DFT results

At the DFT (r2SCAN) level, tetragonal Cu2InAlSe4 (I-4, #82) shows an enthalpy of formation of -0.65 eV/atom.
At the r2SCAN+U+rVV10 level, NaV2Br6 (C2/m) shows an enthalpy of formation of -1.25 eV/atom.
At the DFT (r2SCAN) level, monoclinic AgGe2AsS6 (C2/c, #15) shows an enthalpy of formation of -0.23 eV/atom.
According to DFT (r2SCAN), tetragonal PrCu2Si2 (I4/mmm, #139) has an enthalpy of formation of -0.61 eV/atom.
According to DFT (r2SCAN), TiTaC (P3m1) has an enthalpy of formation of -0.69 eV/atom.
According to DFT (r2SCAN), orthorhombic La12InSi5 (Immm, #71) has an enthalpy of formation of -0.57 eV/atom.
At the DFT (r2SCAN) level, monoclinic DyTaO4 (C2/c, #15) shows an enthalpy of formation of -3.58 eV/atom.
At the DFT (r2SCAN) level, monoclinic K3YSc2S6 (C2/m, #12) shows an enthalpy of formation of -2.08 eV/atom.
At the DFT-PBEsol level, TaCo2B4 (Immm) shows an enthalpy of formation of -0.59 eV/atom.
At the r2SCAN+rVV10 level, monoclinic CrTiS4 (C2/m, #12) shows an enthalpy of formation of -1.13 eV/atom.
At the DFT-PBEsol level, tetragonal Zr3RuC (P4/mmm, #123) shows an enthalpy of formation of -0.59 eV/atom.
According to DFT (r2SCAN), cubic Cs2NaAs3O9 (P213, #198) has an enthalpy of formation of -1.64 eV/atom.
In the lab, FePd3 (Pm-3m) shows a formation enthalpy of -63.99 kJ/mol (high-temperature direct synthesis calorimetry). According to DFT (r2SCAN), FePd3 (P63/mmc) has an enthalpy of formation of -0.15 eV/atom.
According to r2SCAN+rVV10, Rb2NbPdS4 (Fddd) has an enthalpy of formation of -1.15 eV/atom.
According to DFT (r2SCAN), tetragonal SrZnBiSb (I4/mmm, #139) has an enthalpy of formation of -0.63 eV/atom.
According to r2SCAN+rVV10, RbReCl6 (R-3) has an enthalpy of formation of -1.29 eV/atom.
According to PET-OMAD-S (machine-learned potential), trigonal Ca2MgS3 (P-3m1, #164) has an enthalpy of formation of -1.96 eV/atom.
According to DFT-PBEsol, alpha-B6O has an enthalpy of formation of -0.72 eV/atom.
At the DFT (r2SCAN) level, rhombohedral In4Ga3P5Bi2 (R3m, #160) shows an enthalpy of formation of -0.04 eV/atom.
At the vdW-DF3-opt2 level, monoclinic ZnAsP (Cm, #8) shows an enthalpy of formation of 0.18 eV/atom.
At the AM05 level, tetragonal SrSiN2 (I-42d, #122) (remark: doubtful: it includes the strain energy of another functional's geometry) shows an enthalpy of formation of -1.17 eV/atom.
According to r2SCAN+U, cubic Sr2FeAmO6 (Fm-3m, #225) has an enthalpy of formation of -2.72 eV/atom.
According to DFT (r2SCAN), monoclinic Y3Au2Zn4 (C2/m, #12) has an enthalpy of formation of -0.63 eV/atom.
According to BEEF-vdW, monoclinic KAgPbSe2 (P2/c, #13) (remark: doubtful: it includes the strain energy of another functional's geometry) has an enthalpy of formation of -0.59 eV/atom.
According to MACE-MPA-0 (machine-learned potential), orthorhombic CsKPt2O4 (Amm2, #38) (remark: doubtful: it relaxed to a cell whose proportions differ from the given one's by over 8%) has an enthalpy of formation of -1.06 eV/atom.
According to r2SCAN+rVV10, cubic NiAs2S4 (Fd-3m, #227) has an enthalpy of formation of -0.11 eV/atom.
At the DFT (r2SCAN) level, tetragonal Y2CuGa5 (I4mm, #107) shows an enthalpy of formation of -0.48 eV/atom.
Experiment gives GaS (P63/mmc) a formation enthalpy of -209.2 kJ/mol (298.15 K). At the B3LYP level, 2H-GaS (remark: it relaxed far from the starting structure) shows an enthalpy of formation of -0.80 eV/atom.
According to DFT-PBEsol, V3TaN (Pm-3m) has an enthalpy of formation of -0.56 eV/atom.
Experimentally, MgNi2 (P63/mmc) has a formation enthalpy of -53.09 kJ/mol (calorimetry). According to LAK, cubic MgNi2 (Fd-3m, #227) (remark: doubtful: it includes the strain energy of another functional's geometry) has an enthalpy of formation of -0.06 eV/atom.
As measured, NiS (P63/mmc) has a formation enthalpy of -92.8 kJ/mol (NiAs type, 298 K). At the DFT (LDA) level, hexagonal NiS shows an enthalpy of formation of -0.48 eV/atom.
At the r2SCAN+rVV10 level, orthorhombic Er2TiS5 (Pbam, #55) shows an enthalpy of formation of -2.03 eV/atom.